Computed values

## AgCd2GaS4 in Pmn21
DFT (r2SCAN) results
orientation-averaged linear expansion coefficient α(300 K): 6.8 10⁻⁶/K
mean αL (300–1000 K): 7.5 10⁻⁶/K
mean linear CTE at room temperature (full QHA): 7.0 10⁻⁶/K
Grüneisen parameter γ at room temperature: 0.77
thermal pressure slope αV·KT at room temperature: 1.2 MPa/K
ZPE-induced relative change in equilibrium volume: 0.47 % of volume

## Ni3TeO6 in R3
r2SCAN+U results
orientation-averaged linear expansion coefficient α(300 K): 7.5 10⁻⁶/K
mean αL (300–1000 K): 9.1 10⁻⁶/K
mean linear CTE at room temperature (full QHA): 7.7 10⁻⁶/K
Grüneisen parameter γ at room temperature: 1.33
thermal pressure slope αV·KT at room temperature: 4.0 MPa/K
ZPE-induced relative change in equilibrium volume: 0.78 % of volume

## LaRh3B2 in P6/mmm
DFT (r2SCAN) results
orientation-averaged linear expansion coefficient α(300 K): 10.7 10⁻⁶/K
mean linear CTE at room temperature (full QHA): 11.6 10⁻⁶/K
Grüneisen parameter γ at room temperature: 2.43
thermal pressure slope αV·KT at room temperature: 6.5 MPa/K
ZPE-induced relative change in equilibrium volume: 0.59 % of volume
average atomic volume at room temperature: 13.80 A^3/atom
lab value: volume = 13.63 Å³/atom (diffraction)

## Nb3Au2 in I4/mmm, No. 139
DFT (r2SCAN) results
orientation-averaged linear expansion coefficient α(300 K): 8.7 10⁻⁶/K
mean αL (300–1000 K): 9.0 10⁻⁶/K
mean linear CTE at room temperature (full QHA): 9.2 10⁻⁶/K
electronic component αe of the coefficient of thermal expansion: 0.1 10⁻⁶/K
Grüneisen parameter γ at room temperature: 2.10
thermal pressure slope αV·KT at room temperature: 4.8 MPa/K

## L12 TaRh3 in Pm-3m
DFT (r2SCAN) results
orientation-averaged linear expansion coefficient α(300 K): 7.5 10⁻⁶/K
mean αL (300–1000 K): 7.9 10⁻⁶/K
mean linear CTE at room temperature (full QHA): 7.8 10⁻⁶/K
electronic component αe of the coefficient of thermal expansion: 0.1 10⁻⁶/K
Grüneisen parameter γ at room temperature: 2.30
thermal pressure slope αV·KT at room temperature: 6.3 MPa/K

## ScSb3Te6 in R-3m, No. 166
r2SCAN+rVV10 results
orientation-averaged linear expansion coefficient α(300 K): 14.0 10⁻⁶/K
mean αL (300–1000 K): 14.2 10⁻⁶/K
mean linear CTE at room temperature (full QHA): 15.9 10⁻⁶/K
Grüneisen parameter γ at room temperature: 0.90
thermal pressure slope αV·KT at room temperature: 1.1 MPa/K
ZPE-induced relative change in equilibrium volume: 0.28 % of volume